Computed values

Compound	Symmetry	Case	Theory	Remark	Longitudinal sound velocity v_l (polycrystalline) [km s⁻¹]	Polycrystalline transverse sound velocity [km s⁻¹]	Debye temperature from elastic wave velocities [K]	experiment
indium aluminum gallium antimonide In₃Al₂GaSb₆	C2	-	PET-OMAD-S (machine-learned potential)	-	3.810	2.116	221.8	-
Mo-Al compound MoAl₃	Pm3̄m	-	r²SCAN	doubtful: the cell is unstable against strain in DFT	6.785	3.718	499.3	-
zinc monoselenide (ZnSe)	-	-	DFT-LDA	-	4.545	2.387	284.9	longitudinal speed of sound = 4.58 km/s, transverse speed of sound = 2.46 km/s, Debye temperature = 273 K (from elastic constants, from measured elastic constants)
zinc silicon nitride (ZnSiN₂)	R3m	+3% biaxial strain in the (11-20) plane	GGA-PBEsol	-	7.509	4.390	654.1	-
rocksalt cadmium monoxide	-	at 6 GPa	GGA-PBEsol	-	5.395	2.525	364.1	CdO (NaCl structure, Fm-3m) at ambient pressure: Debye temperature = 255 K (diffraction, neutral-atom scattering factors, X-ray Debye-Waller factors)
cadmium(II) telluride (CdTe)	-	-1% biaxial strain in the (001) plane	GGA-PBEsol	-	3.232	1.541	159.3	unstrained CdTe (F-43m): longitudinal speed of sound = 3.08 km/s, Debye temperature = 160 K (calorimetric, limit T to 0 K); unstrained CdTe (zincblende, F-43m): transverse speed of sound = 1.7 km/s (300 K)
cadmium zinc oxide CdZn₃O₄	P4̄3m	-	SevenNet-l3i5 (machine-learned potential)	-	5.315	2.304	325.8	-
Hf4Ni4SnGe3	P-43m	-	GGA-PBEsol	-	5.046	2.882	373.2	-